AlSb (F-43m): calculated and measured properties

### Density
| source | value | notes |
|---|---|---|
| DFT-PBEsol | 4.228 g/cm³ | calculated |
| r2SCANh | 4.22 g/cm³ | calculated |
| r2SCAN+D4 | 4.23 g/cm³ | calculated |
| r2SCAN+rVV10 | 4.23 g/cm³ | calculated |
| HSE06+D3 | 4.38 g/cm³ | calculated |
| DFT (LDA) | 4.29 g/cm³ | calculated |
| DFT-PBE | 4.096 g/cm³ | calculated |
| HSEsol | 4.29 g/cm³ | calculated |
| DFT-r2SCAN | 4.19 g/cm³ | calculated |
| DFT-HSE06 | 4.2 g/cm³ | calculated |
| lab | 4.26 g/cm³ | cubic, 298 K |
| lab | 4.218 g/cm³ | sphalerite |
| lab | 4.22 g/cm³ | zincblende |
| lab | 4.18 g/cm³ | solid at its melting point |

### Lattice constant a
| source | value | notes |
|---|---|---|
| BEEF-vdW | 6.256 Å | calculated |
| DFT-PBE | 6.225 Å | calculated |
| rVV10 | 6.25 Å | calculated |
| r2SCAN-L | 6.177 Å | calculated |
| DFT (LDA) | 6.129 Å | calculated |
| B3LYP | 6.243 Å | calculated |
| PBE+D3 | 6.15 Å | calculated |
| HSE06+D3 | 6.089 Å | calculated |
| DFT-PBEsol | 6.16 Å | calculated |
| PBE0 | 6.168 Å | calculated |
| AM05 | 6.172 Å | calculated |
| MS2 | 6.184 Å | calculated |
| DFT-HSE06 | 6.17 Å | calculated |
| DFT-r2SCAN | 6.183 Å | calculated |
| lab | 6.136 Å | sphalerite, 298 K |
| lab | 6.14 Å | zincblende, 298 K |
| lab | 6.136 Å | zincblende, 298 K |
| lab | 6.13 Å | zincblende, 293 K |

### Highest zone-center phonon (calculated without LO-TO splitting)
| source | value | notes |
|---|---|---|
| revPBE | 300 cm⁻¹ | calculated |
| DFT-r2SCAN | 314.1 cm⁻¹ | calculated |
| AM05 | 310 cm⁻¹ | calculated |
| DFT (LDA) | 316.1 cm⁻¹ | calculated |
| HSEsol | 323 cm⁻¹ | calculated |
| revTPSS | 311.1 cm⁻¹ | calculated |
| PBEsol+D3(BJ) | 323 cm⁻¹ | calculated |
| PBE0 | 321 cm⁻¹ | calculated |
| PW91 | 304.9 cm⁻¹ | calculated |
| PET-OMAD-S (machine-learned potential) | 309.1 cm⁻¹ | calculated |
| DFT-PBEsol | 312 cm⁻¹ | calculated |
| vdW-DF2 | 286 cm⁻¹ | calculated |
| DFT-HSE06 | 319.2 cm⁻¹ | calculated |
| DFT-PBE | 304.2 cm⁻¹ | calculated |
| lab | 319 cm⁻¹ | infrared reststrahlen reflectivity |

### Electron mass
| source | value | notes |
|---|---|---|
| RPBE+D3(BJ) | 0.168 m_e | calculated |
| WC | 0.328 m_e | calculated |
| DFT-PBE | 0.333 m_e | calculated |
| DFT-r2SCAN | 0.306 m_e | calculated |
| SCAN | 0.305 m_e | calculated |
| r2SCAN, without spin-orbit coupling, over all directions | 0.35 m_e | calculated |
| PW91 | 0.312 m_e | calculated |
| RPBE | 0.356 m_e | calculated |
| r2SCAN+SOC | 0.306 m_e | calculated |
| DFT (LDA) | 0.325 m_e | calculated |
| AM05 | 0.317 m_e | calculated |
| PBE+D3(BJ) | 0.318 m_e | calculated |
| mBJ | 0.316 m_e | calculated |
| DFT-PBEsol | 0.32 m_e | calculated |
| lab | 0.3 m_e | optical |
| lab | 0.29 m_e | conductivity, X minima |
| lab | 0.39 m_e | 300 K |

### Direct gap
| source | value | notes |
|---|---|---|
| mBJ+SOC | 2.03 eV | calculated |
| SCAN | 1.83 eV | calculated |
| PBEsol+D3 | 1.61 eV | calculated |
| revPBE | 1.22 eV | calculated |
| mBJ | 2.22 eV | calculated |
| GW (G0W0@LDA) | 2.00 eV | calculated |
| PBE+D3+SOC | 1.30 eV | calculated |
| PBE+D4 | 1.53 eV | calculated |
| PBEsol+SOC | 1.24 eV | calculated |
| DFT-HSE06 | 2.26 eV | calculated |
| N12-SX | 2.42 eV | calculated |
| GW (G0W0@r2SCAN) | 2.52 eV | calculated |
| DFT-r2SCAN | 2.03 eV | calculated |
| B3PW91 | 2.47 eV | calculated |
| lab | 2.22 eV | smallest direct gap, 300 K |
| lab | 2.22 eV | smallest direct gap, 300 K, optical |

### Entropy at 300 K
| source | value | notes |
|---|---|---|
| PET-OMAD-S (machine-learned potential) | 65.12 J/(K mol AlSb) | calculated |
| DFT-PBEsol | 66.54 J/(K mol AlSb) | calculated |
| DFT (LDA) | 65.72 J/(K mol AlSb) | calculated |
| DFT-PBE | 66.74 J/(K mol AlSb) | calculated |
| lab | 64.2 J/(mol K) | standard entropy, 298.16 K, low-temperature specific heat |
| lab | 63 J/(mol K) | standard entropy, zincblende, 298 K |
| lab | 15.36 cal/(mol K) | standard entropy, 298 K |